{"formula": "tetragonal ordered Hf0.5Ti0.5O2", "sg": "I41/amd, tetragonal", "xc": "GGA-PBEsol", "average linear thermal expansion coefficient at 300 K [10⁻⁶/K]": 3.178, "average Grüneisen parameter at 300 K": 0.767, "heat capacity C_p at 300 K [J/(mol K)]": 56.52, "entropy (298.15 K) [J/(mol K)]": 61.02}
{"formula": "cubic Y3ScP4 (yttrium scandium phosphide)", "sg": "Pm-3m, cubic", "xc": "r²SCAN", "average linear thermal expansion coefficient at 300 K [10⁻⁶/K]": 9.581, "average Grüneisen parameter at 300 K": 1.538, "heat capacity C_p at 300 K [J/(mol K)]": 183.84, "entropy (298.15 K) [J/(mol K)]": 216.96}
{"formula": "β-rubidium silanide (RbSiH3)", "xc": "GGA-PBEsol", "remark": "doubtful", "average linear thermal expansion coefficient at 300 K [10⁻⁶/K]": 57.65, "average Grüneisen parameter at 300 K": 1.510, "heat capacity C_p at 300 K [J/(mol K)]": 79.80, "entropy (298.15 K) [J/(mol K)]": 108.85}
{"formula": "rhombohedral NiPt2Te6 (nickel platinum telluride)", "sg": "R-3, rhombohedral", "xc": "GGA-PBEsol", "average linear thermal expansion coefficient at 300 K [10⁻⁶/K]": 10.84, "average Grüneisen parameter at 300 K": 1.127, "heat capacity C_p at 300 K [J/(mol K)]": 222.30, "entropy (298.15 K) [J/(mol K)]": 362.07}
{"formula": "3C-silicon carbide (SiC)", "sg": "F-43m, cubic", "lab value": "linear thermal expansion coefficient 4.7 10⁻⁶/K (β, whisker), heat capacity 26.6 J/(mol K) (3C, polycrystal, 298 K, CVD, commercial PureSiC grade), standard entropy 16.61 J/(mol K) (β, cubic, 298 K); SiC (phase not stated): Grüneisen parameter 0.76 (300 K)", "xc": "PET-OMAD-S (machine-learned potential)", "average linear thermal expansion coefficient at 300 K [10⁻⁶/K]": 2.385, "average Grüneisen parameter at 300 K": 0.692, "heat capacity C_p at 300 K [J/(mol K)]": 27.46, "entropy (298.15 K) [J/(mol K)]": 17.424}
{"formula": "B1 strontium selenide (SrSe)", "xc": "DFT-LDA", "average linear thermal expansion coefficient at 300 K [10⁻⁶/K]": 13.33, "average Grüneisen parameter at 300 K": 1.437, "heat capacity C_p at 300 K [J/(mol K)]": 49.22, "entropy (298.15 K) [J/(mol K)]": 79.36}
{"formula": "orthorhombic gallium vanadate (GaVO4)", "sg": "Cmcm, orthorhombic", "xc": "PET-OMAD-S (machine-learned potential)", "average linear thermal expansion coefficient at 300 K [10⁻⁶/K]": 10.46, "average Grüneisen parameter at 300 K": 1.118, "heat capacity C_p at 300 K [J/(mol K)]": 110.16, "entropy (298.15 K) [J/(mol K)]": 102.84}
{"formula": "tetragonal ordered Mg0.5Zn0.5O", "sg": "P-4m2, tetragonal", "xc": "PET-OMAD-S (machine-learned potential)", "average linear thermal expansion coefficient at 300 K [10⁻⁶/K]": 4.429, "average Grüneisen parameter at 300 K": 0.633, "heat capacity C_p at 300 K [J/(mol K)]": 38.72, "entropy (298.15 K) [J/(mol K)]": 38.22}
{"formula": "ZnInGaTe4", "sg": "I-4", "xc": "GGA-PBEsol", "average linear thermal expansion coefficient at 300 K [10⁻⁶/K]": 8.857, "average Grüneisen parameter at 300 K": 0.668, "heat capacity C_p at 300 K [J/(mol K)]": 169.96, "entropy (298.15 K) [J/(mol K)]": 306.74}
{"formula": "cubic VCr3 intermetallic", "sg": "Fm-3m, cubic", "xc": "GGA-PBEsol", "average linear thermal expansion coefficient at 300 K [10⁻⁶/K]": 6.206, "average Grüneisen parameter at 300 K": 1.530, "heat capacity C_p at 300 K [J/(mol K)]": 89.32, "entropy (298.15 K) [J/(mol K)]": 86.84}
{"formula": "cubic iron (Fe)", "sg": "Fm-3m, cubic", "lab value": "Fe (Im-3m): linear thermal expansion coefficient 11.8 10⁻⁶/K (298 K, CRC Handbook value), Grüneisen parameter 1.59 (298 K); Fe (α, Im-3m): standard entropy 27.28 J/(mol K) (298.15 K); Fe (α, bcc, Im-3m): heat capacity 25 J/(mol K) (298 K)", "xc": "GGA-PBEsol", "remark": "doubtful", "average linear thermal expansion coefficient at 300 K [10⁻⁶/K]": 8.939, "average Grüneisen parameter at 300 K": 2.147, "heat capacity C_p at 300 K [J/(mol K)]": 24.20, "entropy (298.15 K) [J/(mol K)]": 26.00}
{"formula": "Ba2CaB2O6", "sg": "R-3m", "xc": "GGA-PBEsol", "remark": "doubtful: the cell is unstable against strain in DFT", "average linear thermal expansion coefficient at 300 K [10⁻⁶/K]": 11.08, "average Grüneisen parameter at 300 K": 1.193, "heat capacity C_p at 300 K [J/(mol K)]": 196.9, "entropy (298.15 K) [J/(mol K)]": 236.5}